Calculated properties

Within r²SCAN, AgRa<sub>2</sub>F<sub>6</sub> (space group Cmce) is found to have a VBM offset between the two spin channels of 0.28 eV and an opposite-spin conduction band edge above the CBM of 3.40 eV. Within HSE06, Cr<sub>3</sub>Se<sub>2</sub>S<sub>2</sub> (space group C2/m) is found to have a theoretical energy gap for one spin direction of 2.43 eV. Within r²SCAN+U, TlVW2O8 (space group P-3m1) is found to have a total magnetic moment per atom of 0.00 Bohr magnetons per atom. Within r²SCAN, Ni<sub>3</sub>Y<sub>2</sub>Si<sub>5</sub> (space group Ibam) is found to have a second-order elastic constant C<sub>11</sub> of 241 GPa, a second-order elastic constant C<sub>12</sub> of 111 GPa, a second-order elastic constant C<sub>13</sub> of 95.0 GPa, a second-order elastic constant C<sub>22</sub> of 237 GPa, a second-order elastic constant C<sub>23</sub> of 89.1 GPa and a second-order elastic constant C<sub>33</sub> of 226 GPa. Within r²SCAN+rVV10, TaIrRuSe<sub>6</sub> (space group P1) is found to have a formation energy per atom of -0.57 eV per atom. Within r²SCAN+rVV10, the (116) surface of chalcopyrite ZnGeSb2 (space group I-42d) is found to have a surface energy σ of 0.70 J/m2. CrCoI<sub>6</sub> (space group C2/c) was studied in r²SCAN+U+rVV10, where its resistivity × MFP, worst axis equals 81.2 ×10⁻¹⁶ Ω m² and its degree of spin polarization of the current equals 98 %. FeMnY<sub>2</sub>O<sub>6</sub> (space group P2<sub>1</sub>/c) was studied in r²SCAN+U, where its total magnetic moment per atom equals 0.00 Bohr magnetons per atom. Sc<sub>2</sub>TlIO<sub>8</sub> (space group Cmmm) was studied in r²SCAN shifted to the HSE06 gap, where its n<sub>∞</sub> equals 2.03, its ε<sub>∞</sub> equals 4.10, its refractive index at 589 nm equals 2.08, its long-wavelength birefringence equals 0.144, its Δn at 589 nm equals 0.167 and its constringence equals 28. Within r²SCAN+SOC, W substituting for Nb (site 1 of 4) in Ta2Nb4As3P3 (space group Cm) (1 in 12) is found to have an average DOS within approximately ±0.4 eV of the Fermi level of 0.247 states/eV per atom. Within LDA, PtCrHf<sub>2</sub> (space group P4/mmm) is found to have an average DOS within approximately ±0.2 eV of the Fermi level of 0.829 states/eV per atom, an average Fermi velocity of 3.493 10⁵ m/s, a near-E<sub>F</sub> spin polarization of -13.58 % and a largest single-site spin moment (m<sub>max</sub>) of 0.430 μB. Within HSE06, arsenic replacing silicon adjacent to oxygen in an interstitial position in zinc-blende Si<sub>0.5</sub>Ge<sub>0.5</sub> (an ordered alloy) (remark: As_Si–O_i(+1) can rearrange into a lower defect) is found to have a net spin magnetic moment m<sub>s</sub> at defect charge +1 of 0 μB. The (011) surface of Ho2CuGe6 (space group Amm2) (ending in Ge over Ho, Ge and Ge) was studied in r²SCAN, where its electron work function equals 4.07 eV. Within r²SCAN with spin–orbit coupling, Hg2CdZnS4 (space group I-42m) is found to have a SOC-induced valence-band spin splitting of 3 meV, a linear spin-splitting coefficient for holes of 0.22 eV Å, a CB spin splitting of 0.00 meV and a conduction-band spin-splitting constant α of 0.07 eV Å. Th2Mn2Ge2C (space group C2/m) was studied in r²SCAN, where its density of states at the Fermi energy equals 0.37 per eV per atom. Within r²SCAN, InGaAs<sub>2</sub>(001) contacted by YAg is found to have an areal energy density of the interface of -1.57 J/m2. Within r²SCAN+rVV10, As8Te3 (space group R-3m) is found to have a B<sub>0</sub> of 40 GPa. V3O4F2 (space group Pmn21) was studied in HSE06, where its theoretical band gap equals 1.27 eV. Within GW (G0W0@r²SCAN), ReAlSi (space group P4/nmm) (start: r²SCAN) is found to have a theoretical band gap of 0.74 eV. TaCr<sub>3</sub>Ag<sub>2</sub>S<sub>8</sub> (space group Pm) was studied in r²SCAN, where its mean atomic volume equals 19.9 Å³/atom. Cu<sub>2</sub>C<sub>5</sub>NH<sub>4</sub>SCl (space group Pc) was studied in r²SCAN, where its B<sub>0</sub> equals 27 GPa. CsRbMgPb (space group P21/m) was studied in HSE06, where its theoretical direct gap E<sub>g</sub>^dir equals 0.42 eV, its theoretical band-gap energy (incl. SOC) equals 0.18 eV and its theoretical spin-orbit-corrected direct band-gap energy equals 0.40 eV. Within r²SCAN, SnPt<sub>4</sub>Ca (space group F-43m) is found to have a 5d-projected electron count per Pt site in the occupied bands of 9.1, a centroid of the occupied Pt 5d PDOS (E<sub>F</sub> = 0) of -3.34 eV, a 5s-projected electron count per Sn site in the occupied bands of 1.7, a centroid of the occupied Sn 5s PDOS (E<sub>F</sub> = 0) of -7.04 eV, a 5p-projected electron count per Sn site in the occupied bands of 2.5 and a centroid of the occupied Sn 5p PDOS (E<sub>F</sub> = 0) of -4.23 eV. Measurements on In2Li2GeSe6 (Cc) find a volume of 25.68 Å³/atom (296 K, diffraction). In<sub>2</sub>Li<sub>2</sub>GeSe<sub>6</sub> (space group Cc) was studied in r²SCAN0, where its mean atomic volume equals 26.2 Å³/atom. Within r²SCAN, BaPt2SnAs (space group P21/m) is found to have a CIE L* of 79, a CIE a* of -1, a color parameter b* of 16 and a CIELAB chroma of 16. Zn<sub>2</sub>IrNi<sub>9</sub> (space group P4/mmm) was studied in r²SCAN, where its resistivity × MFP, worst axis equals 13.8 ×10⁻¹⁶ Ω m² and its degree of spin polarization of the current equals 35 %. Within r²SCAN, CaGeTe2 (space group Pm) is found to have a refractive index for light polarized at θ = 12° from z and φ = 180° from x of 3.167, a refractive index for light polarized at θ = 78° from z and φ = 0° from x of 3.479 and a refractive index for polarisation parallel to the b-axis of 3.975. amorphous La74Ti26 oxide was studied in r²SCAN+rVV10 (remark: a learned potential made the glass), where its specific heat capacity in the harmonic approximation at 100 K equals 0.184 kJ/(kg K), its specific heat capacity in the harmonic approximation at 150 K equals 0.262 kJ/(kg K), its specific heat capacity in the harmonic approximation at 200 K equals 0.316 kJ/(kg K), its specific heat capacity in the harmonic approximation at 250 K equals 0.354 kJ/(kg K), its specific heat capacity in the harmonic approximation at 300 K equals 0.379 kJ/(kg K) and its specific heat capacity in the harmonic approximation at 400 K equals 0.411 kJ/(kg K). SnAsSe<sub>3</sub> (space group P6<sub>3</sub>mc) was studied in r²SCAN+rVV10, where its imaginary dielectric function ε<sub>2</sub> (interband only) at 3 eV equals 27 and its imaginary dielectric function ε<sub>2</sub> (interband only) at 5 eV equals 6.1. A gallium-on-selenium antisite in calcium selenogallate (space group I422) (in the growth that favours it most) was studied in r²SCAN+rVV10 with HSE06 band edges (remark: further charges may be stable), where its formation energy (charge +3, Fermi level at VBM) equals 0.23 eV, its formation energy (charge +2, Fermi level at VBM) equals 0.89 eV, its formation energy (charge +1, Fermi level at VBM) equals 1.62 eV, its formation energy (charge 0, Fermi level at VBM) equals 3.19 eV, its formation energy (charge -1, Fermi level at VBM) equals 4.94 eV and its formation energy (charge -2, Fermi level at VBM) equals 7.59 eV. Within PBEsol, cobalt digermanide (space group Cmce) is found to have a mean atomic volume of 14.0 Å³/atom. BSi<sub>2</sub>Bi (space group I-42d) was studied in PET-OMAD-S (machine-learned potential), where its B<sub>0</sub> equals 87 GPa.